{"compound": "NaBa3BiO6", "space_group": "R-3c", "system": "holes", "method": "r2SCAN + spin-orbit coupling", "Seebeck coefficient at 300 K (doping 1e+18 per cm³) [μV/K]": 692, "Seebeck coefficient at 300 K (doping 1e+19 per cm³) [μV/K]": 494, "Seebeck coefficient at 300 K (doping 1e+20 per cm³) [μV/K]": 298, "Seebeck coefficient at 300 K (doping 1e+21 per cm³) [μV/K]": 117}
{"compound": "tetragonal Ti4RhPd", "space_group": "P4/mmm, no. 123", "method": "r2SCAN", "volume [Å³/atom]": 15.6}
{"compound": "monoclinic ordered Cs0.5K0.5LiO", "space_group": "Cm, no. 8", "method": "r2SCAN+D3(BJ)", "volume [Å³/atom]": 17.4}
{"compound": "tetragonal SrPtSb", "space_group": "I41md, no. 109", "method": "r2SCAN+rVV10", "reflectance (450 nm) [%]": 38, "reflectance (550 nm) [%]": 43, "reflectance (633 nm) [%]": 41, "reflectance (650 nm) [%]": 41}
{"compound": "cubic Sr3NF3", "space_group": "Pm-3m, no. 221", "method": "r2SCAN", "formation energy [eV/atom]": -2.92}
{"compound": "tetragonal Ag5Sn4", "space_group": "I4/mmm, no. 139", "method": "PBEsol", "formation energy [eV/atom]": 0.04}
{"compound": "MoPt12Cu3", "space_group": "P4/mmm", "method": "r2SCAN", "resistivity times mean free path along worst axis [×10⁻¹⁶ Ω m²]": 19.6, "spin polarisation of current [%]": 6}
{"compound": "YMg2GaGe2", "space_group": "Pmc21", "method": "r2SCAN", "nearest neighbours (Ga–Ge) [Å]": 2.68, "nearest neighbours (Mg–Ge) [Å]": 2.71, "nearest neighbours (Y–Ge) [Å]": 2.93}
{"compound": "trigonal RbNaPtCl6", "space_group": "P312, no. 149", "method": "r2SCAN+rVV10 shifted to the HSE06 gap", "refractive index at long wavelengths": 1.78, "electronic permittivity": 3.17, "refractive index at 589 nm": 1.84, "birefringence at long wavelengths": 0.005, "birefringence at 589 nm": 0.008, "Abbe number": 18}
{"compound": "orthorhombic MnZr3O", "space_group": "Cmcm, no. 63", "method": "r2SCAN", "formation energy [eV/atom]": -1.17}
{"compound": "cubic SrCu4In", "space_group": "F-43m, no. 216", "system": "lattice parameters set to CaCu4In values", "method": "LAK", "density of states within about 0.2 eV of the Fermi level [states/eV per atom]": 0.416}
{"compound": "hexagonal Sr2PdCuAs2", "space_group": "P-6m2, no. 187", "method": "SCAN", "formation energy [eV/atom]": -1.01}
{"compound": "hexagonal ordered NaAgGe0.5Sn0.5", "space_group": "P-6m2, no. 187", "method": "r2SCAN+SOC", "volume [Å³/atom]": 20.8}
{"compound": "rhombohedral GaSn2", "space_group": "R-3m, no. 166", "method": "r2SCAN", "reflectance (450 nm) [%]": 88, "reflectance (550 nm) [%]": 87, "reflectance (633 nm) [%]": 83, "reflectance (650 nm) [%]": 82}
{"compound": "triclinic Na3P3O9·6H2O", "space_group": "P-1, no. 2", "method": "r2SCAN+rVV10", "electron effective mass [m_e]": 0.57}
{"compound": "orthorhombic Fe5Cu", "space_group": "Cmmm, no. 65", "method": "r2SCAN", "electrons per atom (filled shells, Fe 3d)": 6.8, "band centre from the Fermi level (filled shells, Fe 3d) [eV]": -2.49, "electrons per atom (filled shells, Cu 3d)": 9.7, "band centre from the Fermi level (filled shells, Cu 3d) [eV]": -3.44}
{"compound": "ZrTaB4", "space_group": "Immm", "method": "r2SCAN", "calculated band gap [eV]": 0.00}
{"compound": "LaCu2 (10-10) (P6/mmm)/TiPtGe (110) (F-43m) interface", "method": "r2SCAN+rVV10", "remark": "this method failed a lab check: work of separation", "work of separation [J/m²]": 3.30}
{"compound": "tetragonal Sr2ZnGe2O7", "space_group": "P-421m, no. 113", "method": "r2SCAN", "volume [Å³/atom]": 14.8, "experimental value": "volume 14.75 Å³/atom (diffraction)"}
{"compound": "monoclinic CaPu2Br6", "space_group": "C2/m, no. 12", "method": "r2SCAN+rVV10", "effective density of valence states at 300 K [per cm³]": 1.5e+21, "distance to the next valence band of its spin [eV]": 0.00}
{"compound": "tetragonal ZnSi3C2N2", "space_group": "P-4m2, no. 115", "method": "r2SCAN", "magnetic moment [μB/atom]": 0.00}
{"compound": "orthorhombic ScSCl", "space_group": "Pmmn, no. 59", "method": "r2SCAN+rVV10", "volume [Å³/atom]": 23.0}
{"compound": "MgZnTeSe", "space_group": "R3m", "system": "neutral Zn vacancy, Zn-rich", "method": "r2SCAN+rVV10", "formation energy [eV]": 3.04}
{"compound": "orthorhombic HoTe3", "space_group": "Cmcm, no. 63", "system": "n-type conduction", "method": "r2SCAN + spin-orbit coupling", "remark": "The undoped crystal's own electrons and holes change the coefficient by 10 μV/K or more up to 10²¹ per cm³ at 300 K, up to 10²¹ at 600 K and up to 10²¹ at 900 K, and the second set's often at heavier doping and lower temperature too. Those values hang on the overlap, and on giving electrons and holes the same relaxation time. r2SCAN can close a real gap", "Seebeck coefficient at 300 K (doping 1e+18 per cm³) [μV/K]": -4, "Seebeck coefficient at 300 K (doping 1e+19 per cm³) [μV/K]": -4, "Seebeck coefficient at 300 K (doping 1e+20 per cm³) [μV/K]": -3, "Seebeck coefficient at 300 K (doping 1e+21 per cm³) [μV/K]": -2}
{"compound": "orthorhombic BaCa2Zr2O7", "space_group": "Imm2, no. 44", "method": "r2SCAN", "electrons per atom (filled shells, Ba 5p)": 5.9, "band centre from the valence band top (filled shells, Ba 5p) [eV]": -11.05, "electrons per atom (filled shells, Zr 4d)": 1.8, "band centre from the valence band top (filled shells, Zr 4d) [eV]": -2.89, "electrons per atom (filled shells, O 2p)": 5.1, "band centre from the valence band top (filled shells, O 2p) [eV]": -2.05}
{"compound": "tetragonal Ag3Hg2In3Te8", "space_group": "P-4, no. 81", "method": "r2SCAN + spin-orbit coupling", "remark": "The undoped crystal's own electrons and holes change the coefficient by 10 μV/K or more up to 10¹⁸ per cm³ at 300 K, up to 10¹⁹ at 600 K and up to 10¹⁹ at 900 K, and the second set's often at heavier doping and lower temperature too. Those values, of which some even have their sign reversed, hang on the gap, and on giving electrons and holes the same relaxation time. r2SCAN usually makes a gap too narrow. HSE06 gives these bands a gap of 0.48 eV", "undoped Seebeck coefficient (a, 300 K) [μV/K]": -160, "undoped Seebeck coefficient (a, 600 K) [μV/K]": -102, "undoped Seebeck coefficient (a, 900 K) [μV/K]": -87, "undoped Seebeck coefficient (c, 600 K) [μV/K]": -101, "undoped Seebeck coefficient (c, 900 K) [μV/K]": -89}
{"compound": "tetragonal Pd2Pt5Cu", "space_group": "I4/mmm, no. 139", "method": "r2SCAN", "interband ε2 (3 eV)": 11, "interband ε2 (5 eV)": 4.4}
{"compound": "(11-2)-oriented monoclinic AgMg2InS4 surface", "space_group": "Cm, no. 8", "method": "r2SCAN", "surface energy [J/m2]": 0.53}
{"compound": "orthorhombic Al5GaP5As", "space_group": "Pmm2, no. 25", "method": "PBEsol", "hole mass (harmonic mean over directions) [m_e]": 0.326}
{"compound": "trigonal Ta4NbMoC3", "space_group": "P3m1, no. 156", "method": "PBEsol", "resistivity at 300 K [μΩ cm]": 17.8}
{"compound": "Sr2CoNbO6", "space_group": "Fm-3m", "method": "r2SCAN+SOC", "remark": "doubtful", "electron effective mass [m_e]": 0.53}
{"compound": "Rb2CuCl4", "space_group": "Cmce", "method": "r2SCANh", "magnetic moment [μB/atom]": 0.14}